Computed values

baddeleyite-type NbNO (P21/c) by DFT-r2SCAN → mean atomic volume 10.7 Å³/atom [measured: volume = 10.65 Å³/atom (diffraction)]
CsK2BiF6 (R3) by DFT-r2SCAN → conduction-band effective mass 1.14 m_0
Ni3Pd5 (P4/mmm) by DFT-r2SCAN → bulk resistivity times mean free path along the axis where the product is largest 10.7 ×10⁻¹⁶ Ω m², current spin polarization 37 %
TiTaNb (P3m1) by DFT-r2SCAN → C11 233 GPa, C12 141 GPa, C13 104 GPa, C33 218 GPa, C44 48.3 GPa
SrBi2O4 (100)/La2Hf2O7 (110) stack by r2SCAN+rVV10 → work per unit area to separate the interface into two free surfaces 0.50 J m⁻², shortest film–substrate distance 2.23 Å, potential step due to the interface dipole -0.60 eV
NaSrTiF6 (P2_12_12_1) by r2SCAN+U → heat of formation -3.74 eV/atom
Sr3Ca3Ga4As8 (C2) by DFT-HSE06 → computed E_g 1.29 eV
CsRhF5 (Imma) by DFT-r2SCAN → effective mass of holes in the a direction 2.7 m_0, m_h* along b 5.6 m_0